Simulation summary

| crystal | symmetry | system | functional | remark | average electron effective mass [m₀] | measured |
|---|---|---|---|---|---|---|
| Ga$_{2}$Se$_{2}$S | Cm, No. 8 | on the lattice of Sb2Se2S | r2SCAN+rVV10 | doubtful: a control may not isolate what it is meant to, or may not be quite as described | 0.13 | - |
| InAl$_{3}$P$_{2}$SbAs | Cm, No. 8 | +2% biaxial strain in the (100) plane, other dimensions held | optPBE-vdW | - | 0.12 | - |
| Fr$_{2}$AmTe$_{3}$O$_{12}$ | R$\bar{3}$m, No. 166 | - | r²SCAN | - | 5.50 | - |
| FrGd$_{2}$CuS$_{4}$ | Cmcm, No. 63 | - | r2SCAN+rVV10 | - | 0.74 | - |
| K$_{2}$CoBr$_{5}$ | I4mm, No. 107 | - | r2SCAN+U+rVV10 | - | 0.92 | - |
| wurtzite ZnTe | - | -1% uniaxial strain along [11-20] | GLLB-SC | - | 0.10 | unstrained ZnTe (F-43m): electron mass = 0.13 m_e |
| SrLaMnTiO$_{6}$ | Pc, No. 7 | - | r2SCAN+U | - | 1.10 | - |
| Ba$_{3}$As$_{2}$ | P$\bar{3}$m1, No. 164 | - | r2SCAN+rVV10 | - | 0.41 | - |
| PdO$_{2}$ | P4$_{2}$/mnm, No. 136 | - | HSE06 | - | 0.23 | - |
| Na$_{4}$LiBr$_{5}$ | C2/m, No. 12 | - | r2SCAN+rVV10 | - | 0.34 | - |
| Sr$_{2}$Ta$_{2}$O$_{7}$ | Cmc2$_{1}$, No. 36 | +1.5% uniaxial strain along [010] | LDA | - | 0.65 | - |
| NaMnP | P4/nmm, No. 129 | - | r²SCAN | - | 1.50 | - |
| Ti(N$_{3}$)Cl$_{3}$ | P$\bar{1}$, No. 2 | - | r2SCAN+rVV10 | - | 11.00 | - |
| A-type Y$_{2}$O$_{3}$ | - | - | r²SCAN | - | 0.85 | - |
| InBiSb$_{2}$S$_{3}$Te$_{3}$ | Pm, No. 6 | - | mTASK | doubtful | 0.27 | - |
| Sr2AsBr | R-3m | - | LDA | - | 0.21 | - |